First-principles data

PET-OMat-S+D3(BJ) (machine-learned potential) predicts that boron trichloride (BCl3) (space group P63/m, #176) (pressurized to 2 GPa) has a volume of 22.1 Å³/atom. In experiments on BCl3 (P63/m) at ambient pressure, the volume is 26.21 Å³/atom (diffraction).

hybrid DFT (HSE06) predicts that a (100)-oriented Ni2Cu13 surface (space group P-1, #2) (8.1-Å-thick slab) (remark: doubtful: it includes the strain energy of another functional's geometry) has a surface energy of 1.65 J/m2.

DFT (LDA) gives manganese metagermanate (MnGeO3) (space group Pmma, #51) (remark: not the ground state) a density of states within about 0.2 eV of the Fermi level of 0.189 states/eV per atom, a spin polarisation near the Fermi level of 34.86 % and a largest spin moment on one atom of 4.268 μB. Experiment gives MnGeO3 (orthopyroxene (enstatite type), Pbca) an ordered moment of 4.27 μB (for Mn, 4.2 K, first Mn sublattice, neutron diffraction).

DFT (r2SCAN) predicts that Cr3Ni12Ga (space group P4/mmm, #123) has a magnetisation of 0.38 T and a spin polarisation at Fermi level of 84 %.

DFT (r2SCAN) predicts that PdGaF5 (space group Immm, #71) has a mean Bader basin volume (Pd) of 15.6 Å³, a mean Bader basin volume (Ga) of 6.3 Å³ and a mean Bader basin volume (F) of 14.4 Å³.

r²SCAN + spin-orbit coupling predicts that Ac2ReO5 (space group I4/m, #87) has a valence spin splitting of 0.00 meV, a valence spin splitting coefficient α of 0.00 eV Å, a conduction spin splitting of 0.00 meV and a conduction spin splitting coefficient α of 0.00 eV Å.

r²SCAN+rVV10 with HSE06 band edges predicts that P21/c Pb2O3(10-1) on F-43m CdS(110) has a valence offset (film less substrate) of 0.16 eV and a conduction offset (film less substrate) of 0.04 eV.

r²SCAN+D3(BJ) predicts that C2N2S (space group Cmce) has a volume of 19.4 Å³/atom. In the lab, C2N2S (Pbca) shows a volume of 18.88 Å³/atom (diffraction).

DFT (r2SCAN) gives a (110)-oriented CdZn7Se8 surface (space group F-43m, #216) (terminated by Se over Zn4Se2, from the bulk band edges) a surface ionization energy of 5.95 eV.

PET-OMAD-S (machine-learned potential) predicts that SrGeTe2 (space group P4/mmm) has a bulk modulus of 36 GPa.

r²SCAN+rVV10 predicts that α-sodium hydroxide (space group Cmcm, #63) has a mean electron mass of 0.51 m_e.

r²SCAN+U gives SrCaV2O6 (space group Pmc21) a mean Bader charge (Sr) of 1.62 e, a mean Bader charge (Ca) of 1.63 e, a mean Bader charge (V) of 2.21 e and a mean Bader charge (O) of -1.28 e.

r²SCAN+U gives La4CoMn3O12 (space group P-1) a mean Bader basin volume (La) of 17.4 Å³, a mean Bader basin volume (Co) of 8.4 Å³, a mean Bader basin volume (Mn) of 7.2 Å³ and a mean Bader basin volume (O) of 11.8 Å³.

r²SCAN+rVV10 predicts that Li2UBr6 (space group P-31c, #163) has a net moment of 0.22 μB/atom.

r²SCAN shifted to the HSE06 gap gives BiGaCrO6 (space group P42nm, #102) a refractive index at long wavelengths of 2.43, an electronic permittivity of 5.89, a refractive index at 589 nm of 2.63, a birefringence at long wavelengths of 0.094, a birefringence at 589 nm of 0.111 and an onset of direct absorption at 1 per μm of 2.47 eV.

DFT (r2SCAN) gives NiCu3 (space group Pm-3m, #221) a states at the Fermi level of 0.47 per eV per atom.